Computed values

amorphous Si14Ga6Se80 was studied in r2SCAN+D3 (remark: a learned potential made the glass), where its E<sub>form</sub> equals -0.208 eV atom⁻¹.

151Eu Mössbauer spectroscopy of Cr<sub>2</sub>Eu<sub>2</sub>O<sub>7</sub> (space group C2/m) was studied in r2SCAN meta-GGA, where its chemical isomer shift of europium with respect to EuF<sub>3</sub> equals -4.2 mm/s.

GaNi<sub>2</sub>Hf<sub>2</sub>Sb (space group I-42d) was studied in r2SCAN meta-GGA, where its average QTAIM atomic volume of Hf equals 14.6 Å^3, its average QTAIM atomic volume of Ni equals 16.6 Å^3, its average QTAIM atomic volume of Ga equals 18.7 Å^3 and its average QTAIM atomic volume of Sb equals 24.7 Å^3.

Co<sub>2</sub>TiSc (space group Fm-3m) was studied in r2SCAN meta-GGA, where its m(Sc) equals -0.26 μ_B, its m(Ti) equals -0.54 μ_B and its m(Co) equals 1.29 μ_B.

As measured, CaSiO3 (P-1) has a refractive index of 1.63 (wollastonite, at 589 nm) and a size of the birefringence of 0.014 (wollastonite, at 589 nm, gamma minus alpha). Within HSE06 hybrid DFT, wollastonite-1A (CaSiO<sub>3</sub>) is found to have an electronic part of the relative permittivity (ε<sub>el</sub>) of 2.62, a refractive index of 1.62, a birefringence of 0.015, a sub-gap reflectivity R of 0.056 and an electronic polarizability α<sub>e</sub> of 5.54 Å³ per formula unit.

Ru<sub>3</sub>Pa (space group Pm-3m) was studied in r2SCAN meta-GGA, where its formation energy from the elements equals -0.37 eV atom⁻¹.

Within r2SCAN meta-GGA, EuGa3(BO3)4 (space group C2) is found to have an electron effective mass m* of 22.00 m0.

An O<sub>S</sub>-P<sub>S</sub> pair in molybdenite (MoS<sub>2</sub>) (space group P6<sub>3</sub>/mmc) was studied in HSE06 hybrid DFT, where its E<sub>b</sub> (isolated defects minus complex) for O<sub>S</sub> (q = 0) + P<sub>S</sub> (q = -1) + h⁺ ⇌ (O<sub>S</sub>-P<sub>S</sub>) (q = 0) equals 0.11 eV and its E<sub>b</sub> (isolated defects minus complex) for O<sub>S</sub> (q = 0) + P<sub>S</sub> (q = -1) ⇌ (O<sub>S</sub>-P<sub>S</sub>) (q = -1) equals -0.02 eV.

BaAu2Te2 (space group I41/amd) was studied in HSE06 with spin–orbit coupling, where its S (undoped, τ ∝ 1/DOS, 900 K) equals -674 uV/K.

Sr<sub>3</sub>CoC<sub>3</sub>N<sub>3</sub> (space group P6<sub>3</sub>/m) (temperature: 300) was studied in HSE06 hybrid DFT, where its HSE06 κ<sub>ph</sub>(300 K) along the crystallographic c axis from the Peierls–Boltzmann equation equals 2.67 W/m·K.

PrCsP<sub>4</sub>O<sub>12</sub> (space group P2<sub>1</sub>) was studied in r2SCAN meta-GGA, where its average QTAIM atomic volume of Cs equals 38.0 Å^3, its average QTAIM atomic volume of Pr equals 16.8 Å^3, its average QTAIM atomic volume of P equals 2.9 Å^3 and its average QTAIM atomic volume of O equals 17.0 Å^3.

Sn<sub>4</sub>SrTe<sub>5</sub> (space group Immm) was studied in HSE06 with spin–orbit coupling, where its S (undoped, τ ∝ 1/DOS, 300 K) equals 406 uV/K, its S (undoped, τ ∝ 1/DOS, 600 K) equals 243 uV/K and its S (undoped, τ ∝ 1/DOS, 900 K) equals 146 uV/K.

The (101) face of Sc<sub>7</sub>C<sub>5</sub> (space group C2/m) (top layer Sc, then Sc and Sc) was studied in r2SCAN meta-GGA, where its outward relaxation of surface Sc atoms relative to the slab center equals -0.23 angstrom.

Within r2SCAN+U, NbZrMn<sub>2</sub>O<sub>8</sub> (space group Cmmm) is found to have a real relative permittivity (n² − k²) at 633 nm of 7.3 and an optical dielectric constant (imaginary part, 633 nm) of 0.56.

Measurements on TiSrO3 (Pm-3m) find a volume of 11.85 Å³/atom (diffraction). TiSrO<sub>3</sub> (space group Imma) was studied in DFT-LDA, where its volume per atom equals 11.5 A^3/atom.

LiAmC<sub>2</sub>N<sub>4</sub> (space group P2<sub>1</sub>/m) was studied in r2SCAN meta-GGA, where its magnetic moment equals 0.75 Bohr magnetons per atom.

MoZrTe<sub>2</sub>S<sub>2</sub> (space group P-3m1) was studied in rev-vdW-DF2, where its formation energy from the elements equals -0.94 eV atom⁻¹.

Within HSE06 hybrid DFT, Cu<sub>i</sub> in glassy O<sub>75</sub>W<sub>25</sub> (remark: this method failed its lab check; a learned potential made the glass; the carrier often lies away from the defect) is found to have a standard deviation of the (+1/0) charge transition level above the VBM across sites of 0.16 eV.

Te<sub>Cd</sub> in ordered CdTe<sub>0.75</sub>Se<sub>0.25</sub> (space group P-43m) was studied in r2SCAN+rVV10 with HSE06 band edges, where its ε(+2/+1) − E<sub>v</sub> equals 0.23 eV, its E<sub>c</sub> − ε(+2/+1) equals 1.22 eV, its ε(+1/0) − E<sub>v</sub> equals 0.40 eV and its E<sub>c</sub> − ε(+1/0) equals 1.05 eV.

Within HSE06 hybrid DFT, chalcopyrite SnCdSb<sub>2</sub> (+2.4% isotropic strain within the (100) plane) is found to have a volume per atom of 35.6 A^3/atom.

Within r2SCAN+U, CaCr3O(PO4)3 (space group P21/m) is found to have a b-axis hole mass m<sub>h</sub>,b of 3.2 m0.

Fe<sub>6</sub>MnGe<sub>6</sub> (space group P6/mmm) was studied in GGA-PBEsol, where its magnetic moment equals 0.93 Bohr magnetons per atom.

Pd2Tl (space group Pnma) was studied in r2SCAN meta-GGA, where its Fermi-level density of states equals 0.42 per eV per atom.

Free holes in CuBiOS (space group P4/nmm) was studied in r2SCAN with spin–orbit coupling (remark: The undoped crystal's own electrons and holes change the coefficient by 10 μV/K or more up to 10¹⁹ per cm³ at 600 K and up to 10²⁰ at 900 K, and the second set's often at heavier doping and lower temperature too. Those values, of which some even have their sign reversed, hang on the gap, and on giving electrons and holes the same relaxation time. r2SCAN usually makes a gap too narrow. HSE06 gives these bands a gap of 0.97 eV), where its 900 K Seebeck coefficient when doped to 1e+18 carriers per cubic centimeter equals -144 uV/K, its 900 K Seebeck coefficient when doped to 1e+19 carriers per cubic centimeter equals -89 uV/K, its 900 K Seebeck coefficient when doped to 1e+20 carriers per cubic centimeter equals 295 uV/K and its 900 K Seebeck coefficient when doped to 1e+21 carriers per cubic centimeter equals 211 uV/K.

TiPbTlBr<sub>6</sub> (space group P1) was studied in r2SCAN+U+rVV10, where its in-plane electron effective mass equals 6.5 m0, its electron density-of-states effective mass equals 7.1 m0, its conduction-band effective DOS at 300 K equals 4.8e+20 cm⁻³, its splitting between the lowest CB and the next like-spin CB equals 0.01 eV, its energy separation to the opposite-spin conduction band minimum equals 0.57 eV and its m<sub>h</sub>* equals 4.9 m0.

Al<sub>2</sub>Ga<sub>3</sub>TlP<sub>6</sub> (space group P3m1) was studied in DFT-LDA, where its computed energy gap equals 0.50 eV.

Within r2SCAN+U, RhFeF<sub>6</sub> (space group P-31c) is found to have an in-plane (ab) electron effective mass of 7.3 m0 and a conduction-band effective mass along c of 3.6 m0.

beta-FeP<sub>4</sub> was studied in r2SCAN meta-GGA, where its vibrational free energy at 50 K equals 63 meV per atom, its vibrational free energy at 100 K equals 63 meV per atom, its vibrational free energy at 200 K equals 56 meV per atom, its vibrational free energy at 298 K equals 43 meV per atom, its vibrational free energy at 600 K equals -36 meV per atom and its vibrational free energy at 1000 K equals -198 meV per atom.

Within r2SCAN meta-GGA, PbRhHfLi (space group F-43m) is found to have a volume per atom of 17.1 A^3/atom.

Zr<sub>3</sub>MgN (space group Pm-3m) was studied in GGA-PBEsol, where its min. optical phonon freq. at Γ (imag. as negative) equals 175.1 cm⁻¹.

SnRh<sub>2</sub>Y (space group I4/mmm) was studied in r2SCAN meta-GGA, where its formation energy from the elements equals -0.83 eV atom⁻¹.

Within DFT-LDA, PbSrSe<sub>2</sub> (space group P4/mmm) is found to have a volume per atom of 28.1 A^3/atom.